Calculated properties

PET-MAD-S 1.6 (machine-learned potential) gives Au2CdSnS3Se in Cm, monoclinic a min. optical phonon freq. at Γ (imag. as negative) of 31.21 1/cm.
r2SCAN with HSE06 band edges gives Al vacancy in Hf2Pd2AlSb in I-42d (in the growth that favours it most) a formation energy in the +3 charge state with the Fermi level at the valence band maximum of 2.83 eV, a formation energy in the +2 charge state with the Fermi level at the valence band maximum of 2.89 eV, a formation energy in the +1 charge state with the Fermi level at the valence band maximum of 3.09 eV, a formation energy in the 0 charge state with the Fermi level at the valence band maximum of 3.41 eV, a formation energy in the -1 charge state with the Fermi level at the valence band maximum of 4.08 eV and a formation energy in the -2 charge state with the Fermi level at the valence band maximum of 4.84 eV.
r2SCAN predicts that Ni2Pt9Ag in P4/mmm has a total magnetic moment per atom of 0.00 Bohr magnetons per atom.
r2SCAN gives HfIrCu4 in F-43m, cubic a bulk modulus of 201 GPa.
r2SCAN shifted to the HSE06 gap predicts that CsHgInF6 in Imma, orthorhombic has a direct absorption onset at α = 1 μm⁻¹ of 5.22 eV, a computed energy difference ΔE (absorption onset minus band gap) of 1.26 eV, a direct absorption onset at α = 10 μm⁻¹ of 6.11 eV, a linear absorption coefficient (direct transitions, 589 nm) of 0.00 per μm and a theoretical maximum power conversion efficiency of a 0.5 μm thick solar cell from direct absorption of 0.0 %.
dielectric-dependent PBE0 predicts that the Sc0.8Hf0.2O0.97N0.42/4H-SiC insulator-semiconductor interface (remark: a learned potential made the glass) has a computed energy gap of the insulator of 4.073 eV.
r2SCAN+rVV10 predicts that CaY6ZrCON6 in P4/mmm, tetragonal has an average volume per atom of 14.3 Å^3/atom.
r2SCAN+rVV10 with HSE06 band edges predicts that interstitial H in KLaTe2 in R-3m (in the growth that favours it most) has a formation energy in the +1 charge state with the Fermi level at the valence band maximum of 0.84 eV and a formation energy in the -1 charge state with the Fermi level at the valence band maximum of 2.82 eV.
PBEsol predicts that ScHfRuCu in F-43m, cubic (remark: without LO-TO splitting) has a highest phonon wavenumber at q = 0 (without LO–TO splitting) of 241 1/cm.
r2SCAN predicts that MnPdAl2 in P4/mmm, tetragonal has a L* value of 69, a CIELAB red-green coordinate a* of -1, a CIELAB b* of -4 and a C* of 5.
r2SCAN+rVV10 predicts that C8H12O2 in P21/c, monoclinic has a formation energy per atom of -0.24 eV per atom.
r2SCAN+rVV10 gives Sr3ScP3 in Pnma a one-dimensional r.m.s. amplitude of vibration of strontium atoms at 0 K of 0.045 Å, a one-dimensional r.m.s. amplitude of vibration of scandium atoms at 0 K of 0.046 Å and a one-dimensional r.m.s. amplitude of vibration of phosphorus atoms at 0 K of 0.054 Å.
r2SCAN gives Ni2Rh3Cu in C2/c, monoclinic a Drude plasma energy ħΩ_p of 3.38 eV, a vF,rms of 2.18 ×10⁵ m/s, a ρ0λ product of 10.9 ×10⁻¹⁶ Ω m², a minimum plasma frequency of 3.09 eV, a highest plasma frequency ωp in any direction of 3.67 eV and a resistivity–mean free path product along the best axis of 9.95 ×10⁻¹⁶ Ω m².
r2SCAN+rVV10 gives the (11-1) surface of CrVO2(OH)2 in P21/c a surface energy of 1.43 J m-2.
RPBE predicts that CrC6O6 in Pnma (remark: it relaxed far from the starting structure) has an average volume per atom of 22.1 Å^3/atom. As measured, it has a volume of 14.88 Å³/atom (11 K, diffraction).
r2SCAN gives Ca2Cu2Si3 in Cmcm, orthorhombic a formation energy per atom of -0.43 eV per atom.
r2SCAN gives CuSb in P63/mmc a L* value of 91, a CIELAB red-green coordinate a* of 0.00, a CIELAB b* of 5 and a C* of 5.
r2SCAN gives Ho2OsGe2 in C2/m, monoclinic a superconducting gap parameter Δ without local 4f moments of 0.16 meV, a relative variation of the superconducting energy gap with 4f local moments excluded of 34 %, a superconducting penetration depth λL (4f moments omitted) of 130 nm, a superconducting coherence length without 4f magnetic moments of 190 nm, a phonon-enhanced Sommerfeld coefficient of 9.6 mJ/(K² mol of formula units) and a N(EF) for both spins of 0.54 per eV per atom.
r2SCAN+rVV10 gives Na3Pb2NpSe6 in C2/m, monoclinic an absolute local spin moment on Np including SOC of 2.80 Bohr magnetons and a total spin moment (SOC included) of 2.58 μB per formula unit.
r2SCAN predicts that CaPt4In6 in P-6m2 has a ħω_p (intraband, unscreened) of 5.04 eV, a smallest principal Drude plasma energy ħω_p of 4.00 eV, a lowest volume plasmon energy Ep of 11.78 eV, a −ε1/ε2 at 633 nm of 0.86, a solar absorptance of an opaque sample of 30 % and a luminous transmittance T_lum for a 10 nm thin film of 32 %.
r2SCAN gives Pd2Au in I4/mmm, tetragonal a Drude plasma energy ħΩ_p of 5.78 eV, a vF,rms of 4.10 ×10⁵ m/s, a ρ0λ product of 7.87 ×10⁻¹⁶ Ω m², a minimum plasma frequency of 5.39 eV, a highest plasma frequency ωp in any direction of 5.96 eV and a resistivity–mean free path product along the best axis of 7.33 ×10⁻¹⁶ Ω m².
PBEsol predicts that Ti6CrMn2Ir3 in Cmmm has a formation energy per atom of -0.66 eV per atom.
r2SCAN+U predicts that Ba2CoO4 in Cmcm, orthorhombic has a barium 5p occupation number per atom of 5.9, a barium 5p band centre (filled states only, valence band top at zero) of -11.06 eV, a cobalt 3d occupation number per atom of 6.7, a cobalt 3d band centre (filled states only, valence band top at zero) of -4.89 eV, an oxygen 2p occupation number per atom of 5.2 and an oxygen 2p band centre (filled states only, valence band top at zero) of -1.86 eV.
r2SCAN gives Cu3Au4Al2 in C2/m, monoclinic a C44 of 34.2 GPa, a C55 of 31.6 GPa, a C66 of 57.6 GPa, a C15 of 27.2 GPa, a C25 of -18.8 GPa and a C35 of -13.6 GPa.